{"formula": "ZrMo2O6", "sg": "P42/mnm", "xc": "r²SCAN", "volumetric mass density [g/cm³]": 5.88, "signed distance to the hull of all other phases (positive above) [meV atom⁻¹]": 121, "atomisation energy per atom [eV/atom]": 6.31, "DOS at the Fermi level [per eV per atom]": 0.24}
{"formula": "PaCu4Al2", "sg": "I4/mmm", "xc": "r²SCAN", "reflectance trough wavelength [nm]": 390, "dip reflectance [%]": 47}
{"formula": "Na3SbO3(310) slab", "sg": "I-43m", "case": "terminated by Na (out of NaO) over O (out of NaO), Sb, Na (out of NaSb), a half-occupied layer of Na2O2, O, Na (out of NaO), Na (out of NaO), O (out of NaO), O (out of NaO) and O, from the bulk band edges", "xc": "HSE06", "valence band maximum below the vacuum level [eV]": 4.71}
{"formula": "NaAg(BF4)2", "sg": "R-3", "xc": "r²SCAN", "B–F nearest-neighbor distance [Å]": 1.40, "Na–F nearest-neighbor distance [Å]": 2.40, "Ag–F nearest-neighbor distance [Å]": 2.63}
{"formula": "Mg3TaRh4(001) slab", "sg": "Pmmm", "case": "terminated by Mg over Rh", "xc": "r²SCAN", "work function φ [eV]": 4.04}
{"formula": "CaLa3Ag4", "sg": "P4/mmm", "xc": "r²SCAN", "average Ca Bader charge [e]": 1.34, "average La Bader charge [e]": 1.31, "average Ag Bader charge [e]": -1.32}
{"formula": "La9Al3O2", "sg": "P-3m1", "xc": "r²SCAN", "La–O nearest-neighbor distance [Å]": 2.50, "La–Al nearest-neighbor distance [Å]": 3.56}
{"formula": "TiSi3C4", "sg": "P-4m2", "xc": "HSE06", "lattice parameter along the a axis [Å]": 3.123, "lattice parameter c [Å]": 8.963, "volumetric mass density [g/cm³]": 3.423, "mean NN distance [Å]": 1.904}
{"formula": "Sr2CaMoO6", "sg": "Pmmn", "xc": "r²SCAN", "largest linear electro-optic coefficient [pm/V]": 0.00, "max. electro-optic FOM (n³r) [pm/V]": 0.00, "maximum electro-optic figure of merit n³r/ε (ε along the field) [pm/V]": 0.00}
{"formula": "SrAuGe3", "sg": "I4mm", "xc": "HISS", "lowest zone-center optical phonon frequency (negative if imaginary) [cm-1]": 76.74}
{"formula": "Ti2NiB2", "sg": "Cmmm", "xc": "HSE06", "volume [Å³/atom]": 10.4}
{"formula": "Cu5Ti5Ta4NbO25", "sg": "Pnma", "xc": "r²SCAN", "net spin moment [μB/atom]": 0.00}
{"formula": "Al4Ge", "sg": "I4/m", "xc": "mBEEF", "volume [Å³/atom]": 16.4}
{"formula": "W3Ru", "sg": "Pm-3n", "xc": "r²SCAN", "W 5d partial density of states at the Fermi level per eV per W atom": 0.86, "Ru 4d partial density of states at the Fermi level per eV per Ru atom": 1.19}
{"formula": "Rb2NaUSe4", "sg": "P2/m", "xc": "r2SCAN+rVV10", "mean Rb Bader volume [Å^3]": 28.8, "mean Na Bader volume [Å^3]": 9.6, "mean U Bader volume [Å^3]": 20.2, "mean Se Bader volume [Å^3]": 39.5}
{"formula": "UWO5", "sg": "P2221", "xc": "Boltzmann equation in r2SCAN", "remark": "without scattering by electrons or spins", "r2SCAN anisotropy ratio (max/min) of the lattice thermal conductivity κL at 300 K": 1.45, "κ_lat along the lowest-conductivity axis (T = 300 K, r²SCAN) [W/mK]": 7.76, "κl,avg (300 K, phonon BTE, r2SCAN) [W/mK]": 9.48}
{"formula": "CaLaCuGaO5", "sg": "Cm", "xc": "r²SCAN", "volumetric mass density [g/cm³]": 5.56}
{"formula": "Ba2MgIn3", "sg": "Cm", "case": "-0.75% biaxial strain in the (001) plane", "xc": "r²SCAN", "longest center-to-vertex distance in the Ba coordination polyhedron [Å]": 4.441, "strain component in the direction normal to (001) [%]": 0.431}
{"formula": "Ca(111) on W2B(101) (CuAl2 structure)", "xc": "r2SCAN+rVV10", "separation work [J/m2]": 2.69, "Wad (capped at 2γ_metal) [J/m2]": 1.12, "angle of contact [°]": 0, "interlayer distance at the interface [Å]": 2.16}
{"formula": "SrSbS2F", "sg": "P-1", "xc": "r2SCAN+rVV10", "average Sr Bader charge [e]": 1.65, "average Sb Bader charge [e]": 1.23, "average S Bader charge [e]": -1.01, "average F Bader charge [e]": -0.86}
{"formula": "HgSiF6", "sg": "R-3", "case": "same cell size and shape as HgGeF6", "xc": "vdW-DF2", "remark": "without LO-TO splitting", "maximum zone-center phonon frequency (no LO-TO splitting) [cm-1]": 609}
{"formula": "Hf2ZnC", "sg": "R-3m", "xc": "r²SCAN", "ρ × λ (worst axis) [×10⁻¹⁶ Ω m²]": 23.8}
{"formula": "beta-AgI", "sg": "P63mc", "case": "r2SCAN+rVV10 optimized structure", "xc": "r2SCAN+rVV10 with independent particles and HSE06's gap, where absorption reaches 1 per μm", "calculated optical energy gap [eV]": 2.57, "experimental value": "band gap = 2.8 eV"}
{"formula": "eta-Ta2N3", "case": "dilute H solute", "xc": "r²SCAN", "enthalpy of solution of H substituting for N [eV]": 0.01, "E_sol(H_N) at the solubility limit [eV]": 0.12, "misfit volume of substitutional hydrogen on the nitrogen sublattice [Å^3]": 0.6}
{"formula": "Ti4Pd15Au", "sg": "P4/mmm", "xc": "r²SCAN", "bulk modulus [GPa]": 189}
{"formula": "MgHg3Se4", "sg": "P-43m", "xc": "r2SCAN+rVV10", "average electron effective mass [m₀]": 0.05}
{"formula": "C5H5O2N3", "sg": "P21/m", "xc": "r2SCAN+rVV10", "electron eff. mass (6° off the (100) normal) [m₀]": 2.1, "electron m* (∥ b) [m₀]": 2.3, "electron effective mass along a direction 6° from [001] [m₀]": 4.3}
{"formula": "Cs2Cu2PaS4", "sg": "C2/m", "xc": "r2SCAN+rVV10", "Cu quadrupolar coupling magnitude [MHz]": 8.14, "highest Cu NQR frequency [MHz]": 4.48}
{"formula": "Cu6ZnFe2Sn3S12", "sg": "I-4", "xc": "r²SCAN", "rigidity modulus [GPa]": 30.2, "Young's modulus [GPa]": 79.9, "Poisson's ratio σ": 0.32, "volumetric mass density [g/cm³]": 4.54, "bulk modulus under hydrostatic loading [GPa]": 76.0, "universal anisotropic index": 0.96}
{"formula": "Co2PdTa4Se12", "sg": "C2/m", "xc": "r2SCAN+rVV10", "Co–Se nearest-neighbor distance [Å]": 2.37, "Pd–Se nearest-neighbor distance [Å]": 2.44, "Ta–Se nearest-neighbor distance [Å]": 2.50}
{"formula": "CaNb2O6(10-1) slab", "sg": "C2/m", "case": "terminated by O over O and NbO", "xc": "r²SCAN", "surface formation energy [J/m2]": 0.65}
{"formula": "Co3Ni12Ga", "sg": "P4/mmm", "xc": "r2SCAN + spin-orbit coupling", "anisotropy field Ba [T]": 1.3, "magnetic hardness parameter κ": 0.83, "upper limit of the energy product [kJ/m³]": 177, "total spin magnetisation (μ₀M_spin) [T]": 0.94}